DFT results

ZrSeTe (C2/m) / rev-vdW-DF2 / cell volume per atom: 27.9 Å³ per atom
NiLaCsBr$_6$ (P312) / r2SCAN+U+rVV10 / cell volume per atom: 39.1 Å³ per atom
silver(I) oxide (Pnma) / PET-OMAD-S (machine-learned potential) / cell volume per atom: 13.8 Å³ per atom; vs observed: Ag2O (Pn-3m): volume 17.98 Å³/atom (diffraction)
ReLa$_3$O$_8$ (Cmcm) / r2SCAN / cell volume per atom: 14.1 Å³ per atom; vs observed: ReLa3O8 (P21/m): volume 13.90 Å³/atom (diffraction)
Sr2SbH (P4/nmm) / r2SCAN+rVV10 / cell volume per atom: 26.8 Å³ per atom
C13H12ClNO (P-1) / r2SCAN+rVV10 / cell volume per atom: 9.7 Å³ per atom
GaAlFe (Fdd2) / HSE06 / cell volume per atom: 12.5 Å³ per atom
Be$_4$Se$_3$O (P$\bar{4}$3m) / HSE06 / cell volume per atom: 14.0 Å³ per atom
spinel magnesium indium oxide / r2SCAN / cell volume per atom: 12.8 Å³ per atom
C$_2$H$_4$FNS (P$\bar{1}$) / rev-vdW-DF2 (remark: doubtful: two programs disagree under rev-vdW-DF2) / cell volume per atom: 11.1 Å³ per atom
PdAgF$_4$ (I4/mcm) / r2SCAN / cell volume per atom: 13.4 Å³ per atom
In2TaNbO8 (P2), -1.5% biaxial strain in the (010) plane / PBEsol / cell volume per atom: 11.9 Å³ per atom
Sn$_4$SiGe$_3$ (R3m) / LDA / cell volume per atom: 26.9 Å³ per atom
IrBa$_2$N$_2$ (I4/mmm) / r2SCAN / cell volume per atom: 22.6 Å³ per atom
AlCuNiZr (P$\bar{3}$m1) / WC / cell volume per atom: 14.7 Å³ per atom
β-germanium nitride (P6$_3$/m) / r2SCAN+rVV10 / cell volume per atom: 12.3 Å³ per atom
La2O2(O2) (P21/c) / r2SCAN / cell volume per atom: 15.4 Å³ per atom
ZnZr$_4$Mg (P4/mmm) / BEEF-vdW / cell volume per atom: 21.9 Å³ per atom
nickel trialuminide (C2/m), -1% axial strain in the [100] direction / PET-OMAD-S (machine-learned potential) / cell volume per atom: 13.8 Å³ per atom
InCuSrS$_3$ (P2$_1$/m) / r2SCAN / cell volume per atom: 21.8 Å³ per atom
LuCaLi$_2$F$_8$ (I$\bar{4}$) / r2SCAN / cell volume per atom: 11.8 Å³ per atom
Pb$_2$Cd$_2$STe$_3$ (P3m1) / PBEsol / cell volume per atom: 36.8 Å³ per atom
C$_4$O$_2$S$_4$ (P2$_1$/c), at 1 GPa / PET-OMat-S+D3(BJ) (machine-learned potential) / cell volume per atom: 16.1 Å³ per atom; vs observed: C4O2S4 (P21/c) at ambient pressure: volume 17.27 Å³/atom (293 K, diffraction)
Zr$_2$Hf$_2$CN$_3$ (Cmmm) / MACE-MPA-0 (machine-learned potential) / cell volume per atom: 12.1 Å³ per atom